rev-vdW-DF2 gives pyrite-type MgSe2 [Pa-3] an atomic volume of 22.5 Å^3/atom. OFR2 predicts that NaGe3P3 [Pmc21] has an atomic volume of 22.2 Å^3/atom. Experiment gives it a volume of 22.51 Å³/atom (93 K, diffraction). r²SCAN+rVV10 gives NbAgO₃ [R3̄, no. 148] an atomic volume of 13.3 Å^3/atom. In the lab, NbAgO3 (Pbcm) shows a volume of 12.15 Å³/atom (292 K, diffraction). DFT (r2SCAN) predicts that ZrMg₂Ca₂Si₃O₁₂ [I4₁/acd, no. 142] has an atomic volume of 10.6 Å^3/atom.